Calculated properties

VGa3 (I4/mmm)
functional: r2SCAN
average Bader charge of V: 0.77 e
average Bader charge of Ga: -0.26 e

rhombohedral Sr₂Rh₃Pt (No. 166)
functional: r2SCAN
reflectance at a wavelength of 450 nm: 52 %
reflectance at a wavelength of 550 nm: 65 %
reflectance at a wavelength of 633 nm: 69 %
reflectance at a wavelength of 650 nm: 70 %

half-Heusler MnIrSn
functional: revPBE
remark: in its own antiferromagnetic order
magnetic moment: 0.00 Bohr magnetons per atom

KLaGa2I6 (R3)
functional: r²SCAN+rVV10
occupied Ga 4s band center relative to the valence band maximum: -3.83 eV
number of 4p electrons per gallium atom in filled states: 1.1
number of 5p electrons per iodine atom in filled states: 5.3
occupied I 5p band center relative to the valence band maximum: -2.46 eV

monoclinic AgAu₄Sn (No. 12)
functional: r2SCAN
formation enthalpy: -0.03 eV/atom

trigonal Ba₂Ag₆In (No. 164)
functional: r2SCAN
Re εr at 633 nm wavelength: -11
imaginary permittivity ε″ at 633 nm: 16

monoclinic NaSbS2 (C2/c), started as P-1
functional: r2SCAN
mass density: 3.597 g/cm³
nearest-neighbor distance averaged over all atoms: 2.571 Å
a-axis lattice constant: 8.252 Å
lattice parameter b: 8.280 Å
lattice parameter c: 6.855 Å
conventional-cell β: 124.6 deg
experiment: a = 8.232, b = 8.252, c = 6.836 Å (on the paper's own axes); NaSbS2 (β, NaCl type, high-temperature modification, Fm-3m): density = 3.54 g/cm³ (directly measured, not X-ray density)

monoclinic V₂Te₂O₉ (No. 14), antimony replacing tellurium, Wyckoff position 4e (0.46, 0.22, 0.56), at the chemical potential limit most favorable to the defect
functional: r²SCAN with HSE06 band edges
formation energy (EF = Eg/2): 1.18 eV